{"formula": "BaPtZnAl2", "sg": "I4mm", "xc": "SevenNet-l3i5 (machine-learned potential)", "stiffness matrix element C44 [GPa]": 24.33, "Poisson's ratio (Voigt–Reuss–Hill average)": 0.345, "isotropic aggregate VP [km s⁻¹]": 3.656, "transverse wave speed cT in a polycrystalline solid [km s⁻¹]": 1.778, "Debye temperature ΘD from the average sound velocity [K]": 211.2}
{"formula": "MgPt7Si2", "sg": "I4/mmm", "xc": "r2SCAN", "shear modulus μ [GPa]": 74.1, "elastic modulus (E) [GPa]": 200, "Poisson ratio": 0.35, "ρ [g cm⁻³]": 15.6, "bulk modulus B [GPa]": 215, "elastic anisotropy index Aᵁ": 0.45}
{"formula": "Fm-3m ZrB12(100) on P63mc AlN(11-20)", "xc": "r²SCAN+rVV10", "shortest distance across the interface [Å]": 1.51, "interface dipole potential step ΔV [eV]": 0.875}
{"formula": "zircon-type hafnium silicate", "case": "fluorine–vacancy defect pair (FO–VSi)", "xc": "HSE06", "remark": "the host may rearrange around F_O–v_Si(0); F_O–v_Si can rearrange into a lower defect", "(0/3−) CTL above the VBM [eV]": 2.79, "(0/3−) CTL below the CBM [eV]": 4.45}
{"formula": "BaPd", "sg": "Pnma", "xc": "r2SCAN", "elastic modulus c11 [GPa]": 57.8, "elastic modulus c12 [GPa]": 27.2, "elastic modulus c13 [GPa]": 23.9, "elastic modulus c22 [GPa]": 49.6, "elastic modulus c23 [GPa]": 31.8, "elastic modulus c33 [GPa]": 48.9}
{"formula": "C4H8N6O2", "sg": "P2_1/c", "xc": "r²SCAN+rVV10", "ΔE(VB1–VB2) [eV]": 0.00}
{"formula": "Ge2V2O7", "sg": "C2/c", "case": "at 300 K", "xc": "r²SCAN+U", "intragranular κ_lat along the a axis (grain size 100 nm) [W/m·K]": 3.4, "lattice thermal conductivity along the b axis within a single 100 nm grain [W/m·K]": 3.7, "lattice thermal conductivity κL of an individual 100 nm crystallite along the c axis [W/m·K]": 3.8}
{"formula": "cesium metatitanate", "sg": "Cmce", "xc": "r²SCAN+U", "remark": "with a line 82% as strong at 752 cm⁻¹", "ν (strongest IR line) [cm^-1]": 650}
{"formula": "SrNiSi2O6", "sg": "C2/c", "xc": "r²SCAN+U", "energy above hull (E_hull) [meV atom⁻¹]": 0.0, "ρ [g cm⁻³]": 4.32}
{"formula": "MgZnS2", "sg": "P-4m2", "xc": "a hybrid's calculation of manganese's light (HSE06 ΔSCF on r²SCAN+U's structure, scaled to measurement)", "photon energy of Mn(II) emission [eV]": 2.16}
{"formula": "Hf4CN3", "sg": "P-3m1", "case": "at the lattice parameters of Nb4CN3", "xc": "r²SCAN-L", "density of electronic states g(E) within roughly 0.2 eV on either side of the Fermi level [states/eV per atom]": 0.265}
{"formula": "CaBeAsH", "sg": "R-3m", "xc": "r2SCAN", "energy above hull (E_hull) [meV atom⁻¹]": 46, "cohesive energy Ec [eV atom⁻¹]": 3.58, "ρ [g cm⁻³]": 3.31}
{"formula": "SrCu2Al9", "sg": "P6/mmm", "xc": "r2SCAN", "volume per atom [A^3/atom]": 18.1}
{"formula": "TlCuO", "sg": "I-4m2", "case": "temperature: 900, bands: hse06, carriers: electrons, doping: 19", "xc": "AMSET without the carriers' screening of phonons (r²SCAN's bands fitted to HSE06's, with spin-orbit coupling)", "AMSET-calculated electron mobility μe at 900 K [cm² V⁻¹ s⁻¹]": 7, "AMSET electron mobility along the second-best axis at 900 K [cm² V⁻¹ s⁻¹]": 7, "fraction of electron scattering due to polar phonons in the pure crystal at 900 K [%]": 99, "inverse electron lifetime due to polar phonons in the impurity-free crystal at 900 K [per ps]": 326.3, "AMSET carrier mobility at an n-type doping level of 10¹⁹ cm⁻³ and T = 900 K [cm² V⁻¹ s⁻¹]": 7, "electrical conductivity σ calculated with AMSET for 10¹⁹ cm⁻³ electron doping at 900 K [S/cm]": 11}
{"formula": "delafossite silver indium oxide", "case": "indium vacancy defect (VIn)", "xc": "r²SCAN with HSE06 band edges", "(2−/3−) CTL above the VBM [eV]": 1.14, "(2−/3−) CTL below the CBM [eV]": 0.48}
{"formula": "Na2Fe3Cl8", "sg": "R-3", "xc": "r²SCAN+U", "volume per atom [A^3/atom]": 23.2}